First-principles data

- TiMoCN [#25]: GGA-PBEsol (remark: without LO-TO splitting) top zone-centre optical mode 669 cm⁻¹
- Co2ZnAl3 [P4/mmm]: r²SCAN shortest Co–Al bond length 2.42 Å, shortest Zn–Al bond length 2.68 Å
- RaMnP2O7 [P-1]: r²SCAN+U bulk modulus K 56 GPa
- Y2Au2Sn [#136]: GGA-PBEsol calculated band gap 0.0 eV
- BiMoO4Cl [C2/m]: r²SCAN shifted to the HSE06 gap+SOC index of refraction for b-polarized light (589 nm) 2.13, refractive index along the c axis at 589 nm 2.20, refractive index along a* (λ = 589 nm) 2.29
- KSi2P3 [C2/c], Ge on P's site, site 8f at 0.13 0.19 0.32: r²SCAN with HSE06 band edges PL FWHM (300 K, hole capture, initial charge -1) 0.32 eV
- Zr2Fe2RhIrAl2 [#115]: r²SCAN EFG Vzz (Zr) 1.57 ×10²¹ V/m², η of the EFG at Zr 0.93, size of the Zr NMR quadrupolar coupling CQ 6.69 MHz, highest Zr NQR frequency 1.79 MHz, EFG Vzz (Rh) 0.36 ×10²¹ V/m², η of the EFG at Rh 0.00
- Na2YAgBr6 [#146]: MACE-MPA-0 (machine-learned potential) volume 34 Å³/atom
- LiUI6 [#5]: HSE calculated minimum direct band gap 1.69 eV
- LaNi4B [P6/mmm], (11-22) surface, no spin: r²SCAN+rVV10 vacuum work function 3.6 eV
- AgYTe2 [R3m]: PET-OMat-S (machine-learned potential) (remark: without LO-TO splitting) top zone-centre optical mode 206 cm⁻¹
- δ-MoN [P63mc]: GGA-PBEsol G (polycrystalline average) 232 GPa, isotropic modulus of elasticity E 575 GPa, isotropic Poisson ratio ν 0.239, C11 582 GPa, C12 207 GPa, C13 242 GPa; vs experiment: shear modulus 190 GPa (ultrasonic sound velocities)
- Pm-3m NiAl(110)/Fm-3m NiO(100) interface: r²SCAN+rVV10 d_min (film–substrate) 1.89 Å, interface dipole potential step ΔV 0.950 eV
- β-Na2S2 [#194], free carriers (electrons): r²SCAN+SOC S (900 K, doping 1e+18 cm⁻³) -578 μV K⁻¹, S (900 K, doping 1e+19 cm⁻³) -381 μV K⁻¹, S (900 K, doping 1e+20 cm⁻³) -197 μV K⁻¹
- Pb(BF4)Br [#12]: r²SCAN+rVV10 shifted to the HSE06 gap index of refraction for b-polarized light (589 nm) 1.61, refractive index at 589 nm at 24° to the c axis 1.80, real part of the refractive index at 589 nm with the electric field 42° off the a axis 1.85
- La2ZrSe5 [#62], for T = 300 K: r²SCAN+rVV10 lattice thermal conductivity (kL) 1.6 W m⁻¹ K⁻¹, isotopically pure lattice thermal conductivity 1.7 W m⁻¹ K⁻¹, lattice thermal conductivity at a grain size of 100 nm 1.3 W m⁻¹ K⁻¹, lattice contribution to the thermal diffusivity 1.0 mm²/s, heat capacity at constant volume (Cv) 1.60 MJ/(m³ K), anharmonic phonon linewidth as a percentage of phonon frequency (weighted by heat capacity) 1.5
- UBr4F [#87]: r²SCAN+rVV10 magnetization M 0.0 μB per atom
- Nb5S4 [#87]: r²SCAN imaginary part of the dielectric constant due to interband transitions at 3 eV 15, imaginary part of the dielectric constant due to interband transitions at 5 eV 7.1
- Se2S [#5]: r²SCAN+rVV10 elastic stiffness C11 22.1 GPa, elastic stiffness C12 6.8 GPa, elastic stiffness C13 18.7 GPa, elastic stiffness C22 19.0 GPa, elastic stiffness C23 18.1 GPa, elastic stiffness C33 96.4 GPa
- ordered Si0.5Ge0.5SbSe3 [#148], R-3 ordering, 0% unlike pairs: r²SCAN+D3(BJ) energy per atom referenced to the R3 atomic arrangement 2.374 meV/atom
- ScZr2Mg [#119]: vdW-DF mean density of states in a window of roughly ±0.2 eV centred on EF 1.204 states/eV per atom, average Fermi velocity 2.402 10⁵ m/s
- BaSc2Si3O10 [P21/m]: r²SCAN heat capacity per unit mass at constant volume and 298 K 0.570 J/(g K)
- Ag3AsO4 [#161]: r²SCAN mean Ag on-site force constant 64 N/m, mean As on-site force constant 706 N/m, mean O on-site force constant 218 N/m
- C10H10FN2O2V [C2/c]: r²SCAN+rVV10 size of the V NMR quadrupolar coupling CQ 12.3 MHz, highest V NQR frequency 2.64 MHz, EFG Vzz (O) 6.03 ×10²¹ V/m², η of the EFG at O 0.60, size of the O NMR quadrupolar coupling CQ 3.73 MHz, highest O NQR frequency 1.05 MHz
- Sr3Y8CrF32 [#6]: r²SCAN0 calculated band gap 5.4 eV
- AgCdAlTe3 [#21]: r²SCAN formation enthalpy -0.5 eV/atom
- Mg2AgAlTe4 [#121], (100) biaxial strain, ε∥ = -1.5%, ε⊥ = 0: r²SCAN+rVV10 effective mass of electrons 0.18 m_0
- Mg2RhSi2 [#12]: r²SCAN bulk modulus K 102 GPa
- AsSeI [#11]: MACE-MPA-0+D3(BJ) (machine-learned potential) lowest zone-center optical phonon frequency (negative if imaginary) 65.11 cm⁻¹
- Sc4Ni3Zn [#123], (101) surface, terminated by a half-occupied layer of NiZn, with 2 Sc beneath: r²SCAN mean in-plane tensile surface stress 2.1 N/m
- Ru2SbAs3 [Pm], holes: r²SCAN+SOC (remark: The undoped crystal's own electrons and holes change the coefficient by 10 μV/K or more up to 10¹⁹ per cm³ at 600 K and up to 10²⁰ at 900 K, and the second set's often at heavier doping and lower temperature too. Those values hang on the gap, and on giving electrons and holes the same relaxation time. r2SCAN usually makes a gap too narrow. HSE06 gives these bands a gap of 0.64 eV) maximum S²σ/τ at room temperature 19 ×10¹⁰ W/(m K² s), maximum S²σ/τ at 600 K 52 ×10¹⁰ W/(m K² s), maximum S²σ/τ at 900 K 82 ×10¹⁰ W/(m K² s)
- ScAsS3 [#62], Se(As) center: HSE ε(+/0) − Ev 0.61 eV, Ec − ε(+/0) 0.98 eV, ε(0/-) − Ev 0.95 eV, Ec − ε(0/-) 0.64 eV